Computed values

Formula, Space group, System, Functional, Remark, Volume [Å3/atom], experiment
NiZrWN4, P4122, no spin, r²SCAN, -, 11.4, -
ScMnFe2C, P4/mmm, -, r²SCAN, -, 12.7, -
green phase BaEr2CuO5, -, -, r2SCAN+D4, -, 13.2, volume = 13.53 Å³/atom (diffraction)
Ba2LaCo2TaO8, P2/m, -, r2SCAN+U, -, 13.7, -
K7GaSbP, C2/m, -, r²SCAN, -, 55.4, -
Mo3Rh2Pt2, P-1, -, r²SCAN, -, 14.8, -
LaYCr2O8, I-4m2, -, r2SCAN+U, -, 14.1, -
Nb3SeI6Cl, P3m1, -, r2SCAN+rVV10, -, 30.3, -
Na6CoSe4, P63mc, -, r²SCAN, -, 24.1, -
InRh2NiC, P4/mmm, -, vdW-DF-cx, -, 12.9, -
Sc5Co4Pb, P4/mmm, -, PBEsol, -, 16.5, -
LiGd2Ru, Fm-3m, -, r²SCAN, -, 21.4, -
Nb2HfC3, Immm, -, r2SCAN+SOC, -, 11.6, -
Cu2SnTe3, Imm2, -, r²SCAN, -, 28.7, -
Ba4Ca5Se3Te6, C2, -, PBEsol, -, 33.8, -
Li2InGaSSe3, P1, -, r²SCAN, -, 23.9, -
Co2GaGe, Fm-3m, -, r²SCAN, -, 11.8, -
ZrSe3, P21/m, +3% biaxial strain in the (001) plane, r2SCAN+D3(BJ), -, 25.0, unstrained ZrSe3 (P21/m): volume = 23.89 Å³/atom (diffraction)
Ti4VC4, I4/m, -, r²SCAN, -, 11.0, -
pyrochlore La2Hf2O7, Fd-3m, -, PBE, -, 14.4, -
Pt2AgAu, P2/m, +1% biaxial strain in the (001) plane, r²SCAN, -, 16.3, -
Pt2NiSi3, R3m, -3% biaxial strain in the (11-20) plane, HISS, -, 14.8, -
C14H14N4O4, P-1, at 2 GPa, r2SCAN+D3(BJ), -, 8.2, "C14H14N4O4 (P-1) at ambient pressure: volume = 9.93 Å³/atom (298 K, diffraction)"
M'-LuTaO4, -, -, r2SCANh, -, 11.8, volume = 11.92 Å³/atom (diffraction)
IrPt2, Cmcm, -, r²SCAN, -, 14.9, -
Ti3IrPtIn3, P-6, -, r²SCAN, -, 17.9, -
RbLaPtO3, C2/m, -, r²SCAN, -, 17.2, -
ThSc4Mg3, P4/mmm, -, r²SCAN, -, 24.5, -
TlNaCdSnS4, I-4, -, vdW-DF-cx, doubtful: it relaxed to a cell whose proportions differ from the given one's by over 8%, 26.1, -
Ni6ZnPb, P-6m2, -, r²SCAN, -, 12.3, -
Sc4PTe2S, P2/m, -, r²SCAN, -, 21.6, -
MnIrCoPb, F-43m, at 12 GPa, r²SCAN, -, 14.5, -